Calculated properties

| crystal | symmetry | case | method | remark | result | lab value |
|---|---|---|---|---|---|---|
| cubic MnNiPtCu | F-43m, No. 216 | - | r2SCAN | - | μ_Mn 3.79 μ_B; μ_Ni 0.74 μ_B; μ_Pt 0.24 μ_B; μ_Cu -0.04 μ_B | - |
| tetragonal Ni2Pd7Sb | P4/nmm, No. 129 | - | r2SCAN | the magnetic order is undecided | largest site-resolved magnetic moment 1.03 μ_B; magnetisation μ_0M 0.21 T; magnitude of the spin polarisation of the Fermi-level density of states 56 %; ferromagnetic stabilization energy relative to the lowest competing magnetic order 0.0 meV per magnetic atom | - |
| monoclinic benzonitrile | Pc, No. 7 | - | r2SCAN+rVV10 | without LO-TO splitting | highest Γ-point phonon frequency 3272 cm⁻¹ | - |
| monoclinic Ca2Rh2GaSn3 | Cm, No. 8 | - | r2SCAN | - | calculated VBM–CBM gap 0.00 eV | - |
| monoclinic Ag4Au3Sn2 | C2/m, No. 12 | - | r2SCAN | - | optical dielectric constant (real part, 633 nm) -20; imaginary part of the relative permittivity at 633 nm 14 | - |
| Ca2PtAu3Ga4 | P-4m2 | - | r2SCAN | - | zz component of the Ca electric-field-gradient tensor in its principal axis system 0.77 ×10²¹ V/m²; EFG asymmetry (Ca) 0.33; size of the Ca NMR quadrupolar coupling C_Q 0.763 MHz; highest NQR transition frequency for Ca 0.162 MHz | - |
| tetragonal Bi2CuCoO6 | I4/m, No. 87 | - | r2SCAN+U+rVV10 | - | crystallographic density D_x 9.32 g/cc; formation energy with respect to competing phases 132 meV per atom | - |
| rhombohedral Ba3W2O9(01-12) covered by tetragonal AlInAs2(100) [zincblende (110)] | - | - | r2SCAN+rVV10 | - | interfacial work of separation 0.804 J m⁻²; shortest interfacial contact distance 1.86 Å; interface dipole 1.89 eV | - |
| trigonal Sr6Ru3O14 | P3, No. 143 | - | r2SCAN | - | average volume per atom 15.5 Å^3/atom | - |
| tetragonal MgAl2GeN4 | I-42m, No. 121 | temp. 600 K | r2SCAN | - | cubic anharmonic force as a percentage of the harmonic force at classical thermal displacements 19; 100 × τ_4ph⁻¹/τ_total⁻¹ for heat-carrying modes 4; percentage of κ_lat carried by phonon coherences 1 | - |
| trigonal MgLaCuP2 | P3m1, No. 156 | (11-20) face, slab thickness = 4.1 Å | r2SCAN | - | CBM depth below vacuum 2.35 eV | - |
| AlF3 | Cmcm | F 1s core level | HSE06 | - | binding energy relative to the valence band maximum 680.43 eV | - |
| tetragonal Sr2AgCuO4 | P4/mmm, No. 123 | (111) face, terminated by O over Sr2AgCuO2 | r2SCAN | - | change in distance of the outermost O atoms from the slab midplane on relaxation -0.27 Å | - |
| monoclinic C10H12As2Cl4O2S2 | P21/c, No. 14 | - | r2SCAN+rVV10 | - | average volume per atom 12.9 Å^3/atom | - |
| Magnéli phase tetravanadium heptoxide | - | - | HSE06 | - | largest site-resolved magnetic moment 1.48 μ_B; magnetisation μ_0M 0.00 T; ferromagnetic stabilization energy relative to the lowest competing magnetic order -3 meV per magnetic atom | - |
| AlCa on amorphous ZrO2 | - | - | r2SCAN | a learned potential made the glass; this method failed a lab check: effective work function on HfO₂ | effective workfunction Φ_eff 3.565 eV | - |
| triclinic CaGe2O5 | P-1, No. 2 | (100)-plane biaxial strain: -2% | PET-OMat-S (machine-learned potential) | - | min. optical phonon freq. at Γ (imag. as negative) 92.34 cm⁻¹ | - |
| CaPdAs | P-6m2 | - | r2SCAN | - | c13 51.08 GPa; c33 63.12 GPa; c44 30.52 GPa; Poisson's ratio (Voigt–Reuss–Hill average) 0.327; v_L (polycrystal) 4.394 km s⁻¹; polycrystalline transverse sound velocity 2.227 km s⁻¹ | - |
| θ-tantalum nitride | - | - | r2SCAN | - | average volume per atom 10.8 Å^3/atom | volume 10.78 Å³/atom (diffraction) |
| trigonal InGaTeO6 | P-31c, No. 163 | - | r2SCAN | - | size of the O NMR quadrupolar coupling C_Q 6.93 MHz; highest NQR transition frequency for O 1.88 MHz | - |
| CdI2-type platinum dioxide | - | - | r2SCAN+rVV10 | - | crystallographic density D_x 11.10 g/cc; formation energy with respect to competing phases 69 meV per atom; cohesive energy per atom 4.54 eV/atom | density 10.2 g/cm³ |
| Sn3Bi2 | Immm | - | r2SCAN+rVV10 | - | NN Sn–Sn separation 3.12 Å; Sn–Bi nearest-neighbor distance 3.23 Å | - |
| largely disordered Ta3Ba on a-HfO2 | - | - | r2SCAN | a learned potential made the glass | vacuum work function of the separated metal slab 2.559 eV; work of adhesion W_ad for rigid separation 3.484 J m⁻² | - |
| hexagonal CsAcSe2 | P63/mmc, No. 194 | using the CsAcS2 cell parameters | PBEsol | - | min. optical phonon freq. at Γ (imag. as negative) 34.09 cm⁻¹; average electronic part of the relative permittivity 5.466; zero-frequency electronic refractive index (directional average) 2.338; n_e − n_o -0.146 | - |